1. Na$_2$Fe$_2$OSe$_2$ [I4/mmm]: r2SCAN meta-GGA ρ 4.51 g/cm^3, ΔE vs. competing phases 56 meV/atom, E$_{coh}$ per atom 3.82 eV per atom
2. LiCo$_3$O$_4$ [Pmn2$_1$]: r2SCAN meta-GGA maximum atomic magnetic moment μ$_{max}$ 2.46 μB, magnetisation μ$_{0M}$ 0.00 T, magnitude of the spin polarization at the Fermi level 0.0 %, energetic preference for ferromagnetism over the lowest-lying alternative ordering -104 meV per magnetic atom
3. lithium zirconium nitride [P-3m1]: r2SCAN meta-GGA ρ 4.37 g/cm^3, E$_{coh}$ per atom 5.00 eV per atom
4. TlGeClF$_2$ [P2$_1$/m]: HSE06 hybrid DFT calculated energy band gap 4.32 eV
5. TiOs [Pm-3m], at the lattice parameters of HfOs: PET-MAD-S 1.6 (machine-learned potential) bulk modulus B$_0$ 150 GPa
6. yttrium tantalate [I-4m2]: MACE-MPA-0 (machine-learned potential) (remark: without LO-TO splitting) top zone-centre optical mode 671 cm-1; vs expt.: YTaO4 (M fergusonite (monoclinic)): highest zone-centre phonon 825 cm⁻¹ (Raman-active modes only, Raman spectroscopy)
7. sodium hydroxide [Cmcm]: r2SCAN meta-GGA formation energy from the elements -1.43 eV per atom; vs expt.: formation enthalpy -425.8 kJ/mol, or -1.471 eV/atom (powder, 298.15 K, solution calorimetry in water)
8. YSnP$_2$ [R-3m], (0001) surface: r2SCAN meta-GGA electron work function 4.93 eV
9. ordered Hf$_{0.75}$Ti$_{0.25}$N [P4/mmm]: PET-OMAD-S (machine-learned potential) cell volume per atom 10.9 Å3/atom
10. Ag$_2$SiP$_2$ [I-42d], species: Au2P3 TlP5, start: crystal: r2SCAN meta-GGA energy given off on taking up solid Au2P3 0 eV per formula unit of Au₂P₃, gravimetric Au$_2$P$_3$ uptake in the first step 0.0 %, energy given off on taking up solid TlP5 0.04 eV per formula unit of TlP₅, gravimetric TlP$_5$ uptake in the first step 228.5 %
11. Cu$_2$CoAlO$_4$ [P-3m1], temperature: 300, grain: 20: r2SCAN meta-GGA phonon thermal conductivity κ$_{ph}$ in the direction where it is highest, from the Boltzmann equation with r2SCAN at 300 K 84.01 W m-1 K-1, lattice thermal conductivity along the least conductive direction at 300 K (BTE, r2SCAN) 75.89 W m-1 K-1, max/min LTC anisotropy at 300 K (DFT-r2SCAN + BTE) 1.11, average lattice thermal conductivity κ$_L$ at 300 K without isotope scattering (Boltzmann transport equation, r2SCAN) 79.95 W m-1 K-1, average frequency-normalised phonon linewidth at 300 K (Boltzmann transport, r2SCAN) 1.5 %, off-diagonal fraction κ$_{OD}$/κ$_L$ at 300 K (BTE, r2SCAN) 0.0 %
12. titanium(III) sulfide [R3m]: vdW-DF3-opt2 formation energy from the elements -1.46 eV per atom
13. RbInW$_2$O$_8$ [P-3m1]: r2SCAN meta-GGA calculated energy band gap 5.23 eV
14. LiCa$_2$PtN$_2$ [Pmmm]: r2SCAN+rVV10 ratio of the highest to the intermediate plasma energy ħω_p 6.1
15. K$_2$Cu$_9$S$_6$ [P-31m]: r2SCAN meta-GGA total magnetic moment per atom 0.00 μB/atom
16. thallium fluoride [F-43m]: r2SCAN, of the electrons alone, at long wavelengths double refraction 0.000, optical refractive index 1.823; vs expt.: TlF (Pbcm): refractive index 2.055 (at 589 nm)
17. ordered Hg$_{0.5}$Cd$_{0.5}$Se [I-42d]: r2SCAN+rVV10 bulk modulus B$_0$ 54 GPa
18. CaB$_2$S$_4$ [I-4]: r2SCAN+rVV10 total magnetic moment per atom 0.00 μB/atom
19. fluorite-type platinum dialuminide, under an applied pressure of 1.5 GPa: EAM (force field) (remark: without LO-TO splitting) top zone-centre optical mode 252 cm-1
20. ZrTi3As2 [I4/mmm]: r2SCAN meta-GGA formation energy from the elements -0.99 eV per atom
21. AuTlI$_4$ [P2$_1$/c], sheet, 1L nanosheet: DFT-LDA CBM depth below vacuum 5.32 eV
22. titanium orthosilicate [F-43m]: MACE-MPA-0 (machine-learned potential) shear modulus (VRH average) 26.73 GPa, Young's modulus E in the Hill approximation 73.94 GPa, Poisson's ratio ν$_H$ in the Hill approximation 0.383, longitudinal wave velocity of the polycrystalline aggregate 8.712 km s⁻¹, polycrystalline transverse sound velocity 3.796 km s⁻¹, Debye temperature from elastic wave velocities 463.5 K
23. rubidium cyanate [P4mm]: r2SCAN meta-GGA cell volume per atom 19.1 Å3/atom
24. Zr$_5$AlSn$_3$ [P6$_3$/mcm]: DFT (PBE) ρ 7.14 g/cm^3, ΔE vs. competing phases -35 meV/atom, E$_{coh}$ per atom 5.48 eV per atom, DOS at the Fermi level 0.69 per eV per atom
25. NaLa [P-3m1], face: (0 0 1): r2SCAN meta-GGA weighted surface energy of the Wulff shape 0.35 J/m2, Wulff area fraction of the main facet family 51 %, equilibrium crystal shape (ECS) flatness 2.37, degree of elongation of the equilibrium particle shape 1, degree of sphericity of the equilibrium crystal habit 0.80, formation energy of a 5 nm nanoparticle 0.161 eV per atom
26. ordered Si$_{0.5}$Sn$_{0.5}$ [P6$_3$mc]: r2SCAN meta-GGA calculated minimum vertical band gap 0.442 eV
27. δ′-LiAl$_3$: DFT (PBEsol) Debye temperature from elastic wave velocities 570.3 K
28. Sr2NbMoO6 [C2]: r2SCAN meta-GGA calculated direct band gap 0.40 eV
29. Ti$_4$Al$_2$CN [P-3m1]: DFT (PBE) average DOS within approximately ±0.2 eV of the Fermi level 0.453 states/eV per atom
30. MgAl$_4$O$_7$ [R-3], gap: G0W0: the Bethe-Salpeter equation (on r2SCAN's bands) BSE binding energy of the lowest singlet exciton 1.140 eV, splitting between the lowest singlet and the lowest bright exciton 384 meV, offset above S$_1$ of the lowest singlet exciton that is not optically dark 0.000 meV, total oscillator strength density of the lowest-lying bright exciton 2.48 per nm³, oscillator strength of the first bright exciton along its strongest polarization direction 3.7 per nm³, singlet–triplet exchange splitting of the lowest exciton 335.6 meV
31. RaBe2S3 [Cmcm]: r2SCAN meta-GGA formation energy from the elements -1.59 eV per atom
32. rock-salt ThN [Fm-3m]: r2SCAN meta-GGA total magnetic moment per atom 0.00 μB/atom